Compound	Space group	Method	Weiss temperature [K]	experiment
Ba3IrO6	P4/mnc	r²SCAN	-154	-
C18H34CoN4O14	P-1	r2SCAN+rVV10	-0.30	-
Ag3CoF6	P2_1/c	r2SCAN+U	-22	-
CaFeF4	C2/c	r2SCAN+U	0.34	-
Ti6IrGa	Pm-3	r²SCAN	211	-
Y3Mg2TiS8	R-3m	r²SCAN	4.4	-
Cd2CoBr6	P-31m	r2SCAN+U+rVV10	-4.9	-
NaIn2VF6	R-3m	r2SCAN+U	-0.83	-
Mn3In2Sb3O14	C2/m	r2SCAN+U	-6.9	-
MnPdRuO6	C2/c	r²SCAN	-477	-
RbAg2FeV2O8	P-3	r2SCAN+U	-8.1	Curie-Weiss temperature -20 K (roughly, from the magnetic susceptibility, on a powder)
Rb2CaVF6	Fm-3m	r2SCAN+U	-2.1	-